monoclinic VAg2PO6 (C2/m), +2% biaxial (010) strain at constant perpendicular cell length / DD-r²SCANH / calculated smallest direct gap: 4.133 eV
rhombohedral Sn2ZrSe6 (R-3), 2D slab, 3-layer / DFT (LDA) (remark: doubtful: the gap is so narrow that the bands may be crossed or inverted) / calculated smallest direct gap: 0.276 eV
rhombohedral Zn4Hg3Se7 (R3), lattice fixed to that of Cd3Zn4Se7 / hybrid DFT (HSE06) / calculated smallest direct gap: 1.147 eV
SrNbNO2 (P4mm), +1.5% shear strain between [100] and [001] / DFT (r2SCAN) / calculated smallest direct gap: 2.353 eV; vs lab value: unstrained SrNbNO2 (perovskite, I4/mcm): band gap = 1.8 eV (powder, UV-vis diffuse reflectance spectroscopy)
tetragonal Ga2InSc2N5 (I4mm) / hybrid DFT (HSE06) / calculated smallest direct gap: 1.910 eV
rhombohedral NaCl3 (R-3m) / GW (G0W0 from PBE) / calculated smallest direct gap: 5.350 eV
orthorhombic CdBa2As2 (Ibam) / DD-RSH-CAM / calculated smallest direct gap: 1.468 eV
tetragonal RbCs3S2 (P-4m2) / r²SCAN0 / calculated smallest direct gap: 3.665 eV